BaMg₂As₂ [I4/mmm] by r²SCAN+rVV10 => conduction-band effective mass 0.33 m_e
Hf₃CoN [Cmcm] by r2SCAN meta-GGA (remark: the magnetic order is undecided) => site magnetic moment (max.) 0.98 Bohr magnetons, volume magnetization μ0M 0.11 T, absolute DOS spin polarization at EF 8 %, energy advantage of parallel spin alignment over the best alternative arrangement 4 meV per magnetic atom
Sr₃MgRu₂O₉ [P2₁/c] by r2SCAN meta-GGA => E_hull 0.0 meV/atom, energy of cohesion 5.36 eV atom⁻¹, mass per unit volume 5.76 g/cm3
ScFeGe [I4/mmm], moments aligned ferromagnetically by SOGGA11 => atomic volume 17.1 A^3/atom
Co₅RhIr₄ [P-1] by r2SCAN meta-GGA => magnitude of the spin contribution to the cobalt magnetic moment in the presence of SOC 2.05 Bohr magnetons
Ca(BF₄)₂ (calcium tetrafluoroborate) [C2/m] by r2SCAN meta-GGA => atomic volume 12.8 A^3/atom; vs measured: Ca(BF4)2 (Pbca): volume 12.56 Å³/atom (diffraction)
K₂Er₂NpSe₆ [C2/m] by r²SCAN+rVV10 (remark: 4f levels left out) => E_hull 20 meV/atom, mass per unit volume 5.56 g/cm3, net non-4f magnetic moment 0.00 μB per formula unit
stannite-type Cu₂ZnGeTe₄ by GGA-PBEsol => atomic volume 26.6 A^3/atom
BaPd₃In₂ [Cmcm] by r2SCAN meta-GGA => atomic volume 23.4 A^3/atom
NiAgCu₅ [R3m], biaxially strained by +1% in the (0001) plane by SevenNet-l3i5 (machine-learned potential) => atomic volume 12.8 A^3/atom
Ca₆Se₅S [C2/m] by r²SCAN+rVV10 => mean phonon frequency ⟨ω⟩ for Ca atoms 181 cm⁻¹, mean phonon frequency ⟨ω⟩ for Se atoms 133 cm⁻¹, mean phonon frequency ⟨ω⟩ for S atoms 203 cm⁻¹
SrLa₂InN [P4/mmm] by r²SCAN+rVV10 => L* (CIELAB colour) 75, CIE 1976 a* coordinate 1, CIELAB b* 4, CIELAB chroma C* 4
LaRu₂Ga₂B [P4/mmm] by r2SCAN meta-GGA => unscreened plasma energy of the conduction electrons 2.71 eV, energy of the lowest-lying plasmon 14.93 eV, solar absorptance of an opaque sample 50 %, visible transmittance T_vis at a film thickness of 10 nm 32 %, width of the photon-energy range with hyperbolic dispersion 0.00 eV, mean imaginary dielectric constant ε₂ due to interband transitions at wavelengths of 800 to 2500 nm 33
Sc6Ru5Ag [Immm] by r2SCAN meta-GGA => bulk elastic modulus 140 GPa
Cs₆WP₄ [P6₃mc] by r²SCAN+rVV10 => E_hull 0.0 meV/atom, energy of cohesion 3.04 eV atom⁻¹, mass per unit volume 4.31 g/cm3, formation energy with SOC -0.560 eV atom⁻¹
Na₂CuV₂O₄F₆·2H₂O(100) slab [P2₁/c], F termination above Na, from the bulk band edges by r2SCAN meta-GGA => E_vac − E_CBM 5.24 eV
Na₂Zn(OH)₄ (sodium tetrahydroxozincate) [P2₁/c], (010) surface, H termination above O, OH₂, Na and OH, from the bulk band edges by r2SCAN meta-GGA => E_vac − E_CBM 1.88 eV
Bi₂Sb₄SeTe₈ [P3m1], applied [1-100]–[11-20] shear of +6.75% by AK13 => theoretical band gap 0.32 eV
CuAl(001) slab [Pnma], CuAl termination above CuAl by r2SCAN meta-GGA => average surface stress (fxx + fyy)/2 (positive in tension) -0.2 N/m
La₂CuGe₃ [Fmmm] by r2SCAN meta-GGA => Vzz at the Cu nucleus 1.13 ×10²¹ V/m², η of the EFG at Cu 0.29, modulus of the copper nuclear quadrupole coupling e²Qq/h 6.03 MHz, highest Cu NQR frequency 3.06 MHz
Nb₂W₃Mo₃ [Immm] by r2SCAN meta-GGA => real permittivity ε′ at 633 nm -2.7, imaginary part of the dielectric constant at a wavelength of 633 nm 24
RbLiPbS2 [C2/m] by r²SCAN+rVV10 shifted to the HSE06 gap => theoretical excess of the optical onset over the energy gap 0.12 eV, photon energy at which the direct absorption coefficient reaches 10 μm⁻¹ 3.46 eV, absorption coefficient at 589 nm from direct transitions 0.00 per μm, ideal solar cell efficiency η (thickness L = 0.5 μm, direct absorption) 9.2 %
tetragonal tungsten trioxide [P4/ncc] by r2SCAN meta-GGA => E_hull 5 meV/atom, energy of cohesion 6.43 eV atom⁻¹, mass per unit volume 7.11 g/cm3, formation energy with SOC -2.293 eV atom⁻¹; vs measured: WO3 (P21/c): cohesive energy 2439.8 kJ/mol (atomisation enthalpy at 298 K), density 7.27 g/cm³; WO3 (yellow, P21/c): formation enthalpy -840 kJ/mol (298 K)
AlCl₃ (aluminum chloride) [C2/m], (40-1) surface by r²SCAN+rVV10 => surface energy per unit area 0.15 J/m2
cubic HfC(100)/cubic ScPt₃(100) interface, fit 2 by r²SCAN+rVV10 => work of interfacial separation 2.66 J/m2, minimum atom–atom distance between film and substrate 2.19 angstrom, V_CPD -1.18 eV
ScAlN₂ [Pmc2₁], Nd at the Sc position (Nd_Sc) by r²SCAN with HSE06 band edges (remark: 4f levels left out) => charge-state transition level (+/0) referenced to the VBM 0.34 eV, donor ionization energy (+/0) 3.88 eV
TiPSe [Immm] by GGA-PBEsol => atomic volume 16.0 A^3/atom
Ag5VS4F2 [Amm2] by r²SCAN + SOC (remark: The undoped crystal's own electrons and holes change the coefficient by 10 μV/K or more up to 10¹⁹ per cm³ at 600 K and up to 10²⁰ at 900 K, and the second set's often at heavier doping and lower temperature too. Those values hang on the gap, and on giving electrons and holes the same relaxation time. r2SCAN usually makes a gap too narrow. HSE06 gives these bands a gap of 1.10 eV) => intrinsic Saa(300 K) 295 μV K⁻¹, intrinsic Saa(600 K) 122 μV K⁻¹, intrinsic Saa(900 K) 74 μV K⁻¹, Seebeck coefficient along b at zero doping and T = 300 K -10 μV K⁻¹, Seebeck coefficient along b at zero doping and T = 600 K 18 μV K⁻¹, Seebeck coefficient along b at zero doping and T = 900 K -3 μV K⁻¹
H₂V₂O₅ [C2/m] by HSE06 hybrid DFT (remark: doubtful: it includes the strain energy of another functional's geometry) => enthalpy of formation -2.04 eV atom⁻¹
Zn(0001)/ML WSe₂ contact by r²SCAN+rVV10 => unrelaxed W_sep 0.417 J/m2, interfacial spacing 3.30 angstrom, contact work function 4.29 eV, E_vac(with sheet) − E_vac(without sheet) -0.0303 eV
HfZrNi [Cm] by r2SCAN meta-GGA => width of the photon-energy range with hyperbolic dispersion 0.00 eV, mean imaginary dielectric constant ε₂ due to interband transitions at wavelengths of 800 to 2500 nm 43
Li3N [P6/mmm] by DFT-LDA => theoretical direct band gap 1.414 eV